Computed values

When zinc-blende cadmium sulfide (uniaxial strain ε = -1% along [001]) is calculated with PET-OMat-S (machine-learned potential), the mean atomic volume is 26.1 Å^3/atom. Measurements on unstrained CdS (F-43m) find a volume of 24.81 Å³/atom (diffraction). We ran r2SCAN on Sc2HfIr2 in P-3m1 (+0.75% uniaxial strain along [11-20]) and found that its mean atomic volume is 19.7 Å^3/atom. We ran r2SCAN on Ni₃Mo₂N₄ in R3̄m, #166 and found that its mean atomic volume is 9.6 Å^3/atom. We ran optB88-vdW on TiIr in P4/mmm and found that its mean atomic volume is 15.1 Å^3/atom. Measurements on it find a volume of 14.74 Å³/atom (diffraction). We ran LDA on ScCu₂Sn₃ in P6/mmm, #191 and found that its mean atomic volume is 20.8 Å^3/atom. We ran r2SCAN on Ti₄Al in Imma, #74 and found that its mean atomic volume is 16.6 Å^3/atom. When Ta₂RuAu in I4/mmm, #139 is calculated with r2SCAN, the mean atomic volume is 16.3 Å^3/atom. We ran PBEsol on ZnSb₂O₆ (zinc antimonate) in C2/m, #12 (at 10 GPa) and found that its mean atomic volume is 11.3 Å^3/atom. In experiments on ZnSb2O6 (P42/mnm) at ambient pressure, the volume is 11.19 Å³/atom (diffraction). When RbSc(SeO3)2 in P63mc is calculated with optB88-vdW, the mean atomic volume is 16.5 Å^3/atom. When it is measured, the volume is 16.57 Å³/atom (298 K, diffraction). We ran MACE-MPA-0 (machine-learned potential) on Li₂CuPS₄ in I4̄2m, #121 and found that its mean atomic volume is 18.8 Å^3/atom. We ran HSE06 on ordered Ge₀.₇₅Si₀.₂₅ in P4̄m2, #115 and found that its mean atomic volume is 22.1 Å^3/atom. When TiPd₁₂Au₃ in P4/mmm, #123 is calculated with r2SCAN, the mean atomic volume is 15.3 Å^3/atom. When BaZnBi₂ in I4/mmm, #139 is calculated with PBEsol, the mean atomic volume is 30.7 Å^3/atom. We ran PBEsol on La₂As₄O₈BrCl in I4/mmm, #139 and found that its mean atomic volume is 14.9 Å^3/atom. When In2Ga3P4Sb in R3m is calculated with PET-MAD-S 1.6 (machine-learned potential), the mean atomic volume is 24.1 Å^3/atom. We ran PET-MAD-S 1.6 (machine-learned potential) on ordered Hg₀.₂Zn₀.₈Te in R3m, #160 (uniaxial strain ε = +1% along [0001]) and found that its mean atomic volume is 30.0 Å^3/atom. When MgCu₂In₂S₅ in P1, #1 (P1 ordering) is calculated with PBEsol, the mean atomic volume is 21.2 Å^3/atom. When RaAs in P-62m is calculated with r2SCAN+rVV10, the mean atomic volume is 38.8 Å^3/atom. When RbCuO₂ in Cmcm, #63 is calculated with r2SCAN, the mean atomic volume is 19.4 Å^3/atom. Experimentally, it has a volume of 19.50 Å³/atom (diffraction). We ran PET-OMat-S (machine-learned potential) on Ru₄Co₂NiAl₇ in C2/m, #12 and found that its mean atomic volume is 12.8 Å^3/atom. We ran r2SCAN on KNa₂POS₃ in Cm, #8 and found that its mean atomic volume is 22.0 Å^3/atom. We ran LDA on In2Ga2AsP3 in P3m1 and found that its mean atomic volume is 23.0 Å^3/atom. We ran r2SCAN+rVV10 on C₂₀H₁₆Br₂CuN₈S₂ in P1̄, #2 and found that its mean atomic volume is 11.2 Å^3/atom. We ran AM05 on Mg₂Hg₂S₃Te in Cmmm, #65 and found that its mean atomic volume is 21.6 Å^3/atom.